compound, space group, system, expt., functional, remark, result
NaAlAs4, Pnma, -, -, HSE, -, calculated least direct gap 0.78 eV
SrZrP2, R3m, -, -, r²SCAN, -, states at the Fermi level 0.12 per eV per atom
InGaN2, I-42d, -, -, r²SCAN, -, "electrons per atom (filled shells, In 5s) 0.8; band centre from the valence band top (filled shells, In 5s) -5.60 eV; electrons per atom (filled shells, In 5p) 1.0; band centre from the valence band top (filled shells, In 5p) -2.98 eV; electrons per atom (filled shells, Ga 4s) 0.8; band centre from the valence band top (filled shells, Ga 4s) -7.32 eV"
NbCuGe, P4/nmm, -, -, r²SCAN, -, colour CIELAB (L*) 76; colour CIELAB (a*) 2; colour CIELAB (b*) -1; colour CIELAB (C*) 2
ScAgSn2, P4/mmm, -, -, r²SCAN, -, "electrons per atom (filled shells, Sc 3d) 2.0; band centre from the Fermi level (filled shells, Sc 3d) -1.98 eV; electrons per atom (filled shells, Ag 4d) 9.8; band centre from the Fermi level (filled shells, Ag 4d) -5.23 eV; electrons per atom (filled shells, Sn 5s) 1.5; band centre from the Fermi level (filled shells, Sn 5s) -7.53 eV"
YNi4Si, Cmmm, -, -, r²SCAN, -, superconducting temperature at other mu star (0.10) 0.00 K; superconducting temperature at other mu star (0.16) 0.00 K
SrNb2O5, I-4m2, -, -, r²SCAN, -, density 5.89 g/cm³; energy above competing phases 44 meV/atom; cohesive energy 6.59 eV/atom; states at Fermi level 0.16 per eV per atom
C26H16N6, P-1, -, -, r2SCAN+rVV10, -, electron density of states mass 6.8 m_e; effective density of conduction states at 300 K 4.4e+20 per cm³; distance to the next conduction band 0.89 eV; hole mass 6.5 m_e; hole density of states mass 9.3 m_e; effective density of valence states at 300 K 7.1e+20 per cm³
Ba3Ta2O5N2, Cmc21, "gap: own, wavelength: 589, thickness: 500", -, "r2SCAN with independent particles and r2SCANh's gap, where absorption reaches 1 per μm", -, photon energy at which absorption reaches 1 per μm 2.52 eV
C11H8ClN5O7, P-1, -, -, r2SCAN+rVV10, -, distance to the next valence band 0.11 eV
CaCuO2, Cmmm, "+3% biaxial strain in the (010) plane, other dimensions held", -, MACE-MPA-0 (machine-learned potential), -, "energy relative to the unstrained cell 18.27 meV/atom; mean in-plane stress, positive in tension 7.475 GPa"
beta-tungsten monoboride, Cmcm, "+2.4% uniaxial strain along [010], other dimensions held", -, PET-OMat-S (machine-learned potential), -, "energy relative to the unstrained cell 8.490 meV/atom; uniaxial stress, positive in tension 10.28 GPa"
SiSSe, Ima2, -, -, DFT-LDA, doubtful: it relaxed to a cell whose proportions differ from the given one's by over 8%, volume 25 Å³/atom
BaMg6Hg4, P-6m2, -, -, r²SCAN, -, magnetic moment 0.0 μB/atom
RbCuTe, C2/m, -, -, r2SCAN+rVV10, -, electron mass (at 20° from [101]) 0.20 m_e; electron mass (along b) 0.23 m_e; electron mass (at 21° from [10−1]) 0.33 m_e
Ni5Pt6Sb, Immm, -, -, r²SCAN, -, states at Fermi level with spin-orbit coupling 0.85 per eV per atom
K3Mg2CoF9, P-3m1, -, -, r2SCAN+U, -, formation energy -3.3 eV/atom
silver gallium disulfide (AgGaS2), Pna2_1, -, -, r²SCAN, -, percent change of axes for 1 percent of volume (a) 0.40; percent change of axes for 1 percent of volume (b) 0.34; percent change of axes for 1 percent of volume (c) 0.26
titanium(IV) oxide (TiO2), I4/mmm, -, -, MACE-MPA-0 (machine-learned potential), -, lowest optical phonon at the zone centre (negative if imaginary) -43.51 cm⁻¹
SnSi3, Pmn2_1, on the lattice of GeSi3, -, GGA-PBEsol, -, density of states within about 0.2 eV of the Fermi level 0.049 states/eV per atom
non-crystalline 81HfO2·19BaO, -, -, -, r2SCAN+rVV10, a learned potential made the glass, electronic dielectric constant 4.04; static dielectric constant 17.5
Ca7NbSi4O17F, Pc, -, -, r²SCAN, signs depend on the cell's orientation, ions' part of the Pockels coefficient (r51) 1.06 pm/V; ions' part of the Pockels coefficient (r11) -0.84 pm/V; ions' part of the Pockels coefficient (r31) -0.58 pm/V; ions' part of the Pockels coefficient (r53) -0.25 pm/V; ions' part of the Pockels coefficient (r21) -0.19 pm/V; ions' part of the Pockels coefficient (r23) -0.31 pm/V
indium antimonate (InSbO4), P2_1/c, "magnesium substitutional on indium, in the growth that favours it most", -, r2SCAN with HSE06 band edges, further charges may be stable, formation energy with Fermi level at valence band top (charge +1) 2.43 eV; formation energy with Fermi level at valence band top (charge 0) 1.88 eV; formation energy with Fermi level at valence band top (charge -1) 2.85 eV
AuInAl, P4/nmm, -, -, "Ziman's formula (on r2SCAN's electron-phonon coupling, with PBEsol's spin-orbit correction)", -, "rise of the phonon-limited resistivity with temperature at 300 K in r2SCAN, with any correction for spin-orbit coupling 0.362 % per K"
CaZnAsCl, R-3m, -, -, r2SCAN + spin-orbit coupling, -, r2SCAN gap with the coupling 1.26 eV
KAg3ZrSe4, P-43m, +1.6% uniaxial strain along [110], -, PET-OMat-S (machine-learned potential), without LO-TO splitting, highest zone-center phonon 273 cm-1
YCu2Ga3, P6/mmm, -, -, MS2, -, density of states within about 0.2 eV of the Fermi level 0.265 states/eV per atom
NaTl2V3F12, R-3m, -, -, r2SCAN+U shifted to the HSE06 gap, -, onset of direct absorption at 1 per μm 3.46 eV; calculated onset above band gap 0.44 eV; onset of direct absorption at 10 per μm 6.97 eV; direct absorption at 589 nm 0.00 per μm; efficiency of an ideal solar cell 0.5 μm thick by direct absorption 1.2 %
SrLaFe9Pt3InSb36, P3, temperature: 300, -, Boltzmann equation in r2SCAN, -, "mean width of the phonons, as a share of their frequency, at 300 K by the Boltzmann equation in r2SCAN 1.50 %"
amorphous ZrO2, -, Gd on Zr's site, -, HSE, this method failed its lab check; a learned potential made the glass, standard deviation over sites of the transition level above valence band (0/-1) 0.20 eV
V2CoNi, P4/mmm, -, -, r²SCAN, -, log moment slope with log volume 4.07; hydrostatic bulk modulus 205 GPa
orthorhombic divanadium pentoxide, Pmmn, -, "optical gap 2.35 eV (layered bulk V2O5, optical measurement from earlier literature)", evGW0@r2SCAN, -, calculated widest gap near the Fermi level 4.000 eV; calculated gap between filled and empty levels 4.000 eV